- Bi₂Ba₂O₅ [P2₁/c]: HSE06 calculated band gap Eg 2.9 eV
- Chevrel phase Mo₆ErS₈: r2SCAN L* value 74, a* -1, color parameter b* 7, CIELAB chroma C* 7
- CrScN₂ [R3̄m]: r2SCAN root-mean-square displacement of Sc along one axis at 298 K 0.053 angstrom, root-mean-square displacement of Cr along one axis at 298 K 0.053 angstrom, root-mean-square displacement of N along one axis at 298 K 0.057 angstrom
- cubic hafnium(IV) nitride: PBE+D3 bulk modulus B 237 GPa [lab value: bulk modulus = 227 GPa (powder, compression measurements)]
- melt-quenched amorphous O-Al (40 at.% Al, balance O), Li(Al): HSE06 (remark: this method missed its lab check; a learned potential made the glass; only 3 of 6 sites gave a value) σ[ε_vert(-2→-1) − E_VBM] over sites 0.41 eV
- Ta6RhIr [Pm-3]: r2SCAN phonon energy at which the cumulative resistivity at 77 K reaches 50% of its total 15 meV
- NiCuNa₂F₇ [Imma]: r2SCAN+U shifted to the HSE06 gap calculated E_onset − Eg 0.13 eV, direct absorption onset at α = 10 μm⁻¹ 2.10 eV, α_direct at λ = 589 nm 11 per μm, maximum theoretical PV efficiency for a 0.5-micrometer-thick absorber (direct absorption only) 21.2 %
- In₂Pd₂AgNi [P3m1], -1% biaxial strain in the (11-20) plane: HISS calculated band gap Eg 0.0 eV
- I4₁/amd Sn (101)/P6₃/mmc Ti₂AlN (0001) interface, lattice match 2: r2SCAN+rVV10 work of separation 3.17 J m⁻², d_min (film–substrate) 2.82 angstrom, contact potential across the interface -0.769 eV
- Pt₄La₂Ge₃Si [P4̄m2]: r2SCAN interband contribution to ε2 at 0.5 eV 58, interband contribution to ε2 at 0.75 eV 43, interband contribution to ε2 at 1 eV 26, interband contribution to ε2 at 1.25 eV 19, interband contribution to ε2 at 1.5 eV 16, interband contribution to ε2 at 2 eV 12
- LaYB12 [Fm-3m]: r2SCAN small-sphere absorption in water over the 400–700 nm range 9.4 μm²/μm³, small-sphere absorption in water over the 700–1350 nm range 27 μm²/μm³
- Ti2Nb [Pmmn]: r2SCAN electric field gradient Vzz at Nb -4.76 ×10²¹ V/m², electric field gradient asymmetry η at the niobium nucleus 0.54, modulus of the niobium nuclear quadrupole coupling e²Qq/h 36.8 MHz, highest Nb NQR frequency 5.99 MHz
- Y₄C₇ [P2₁/c], hole transport: r2SCAN+SOC (remark: The undoped crystal's own electrons and holes change the coefficient by 10 μV/K or more up to 10¹⁹ per cm³ at 300 K, up to 10²⁰ at 600 K and up to 10²⁰ at 900 K, and the second set's often at heavier doping and lower temperature too. Those values, of which some even have their sign reversed, hang on the gap, and on giving electrons and holes the same relaxation time. r2SCAN usually makes a gap too narrow. HSE06 gives these bands a gap of 0.33 eV) S at carrier concentration 1e+18 cm⁻³ and T = 900 K -43 μV/K, S at carrier concentration 1e+19 cm⁻³ and T = 900 K -24 μV/K, S at carrier concentration 1e+20 cm⁻³ and T = 900 K 118 μV/K, S at carrier concentration 1e+21 cm⁻³ and T = 900 K 102 μV/K
- Hf2Zn2In [P4/mbm]: r2SCAN modulus of the zinc nuclear quadrupole coupling e²Qq/h 16.5 MHz, highest Zn NQR frequency 4.38 MHz, electric field gradient Vzz at In 1.60 ×10²¹ V/m², electric field gradient asymmetry η at the indium nucleus 0.00, modulus of the indium nuclear quadrupole coupling e²Qq/h 29.8 MHz, highest In NQR frequency 4.97 MHz
- orthorhombic NbSrO₃, (100)-oriented surface: r2SCAN work function Φ 2.7 eV
- F4̄3m CdS (110)/P2/c ZnWO₄ (110) heterostructure: r2SCAN+rVV10 with HSE06 band edges VBO (CdS − ZnWO₄) 2.14 eV, CBO (CdS − ZnWO₄) -0.0995 eV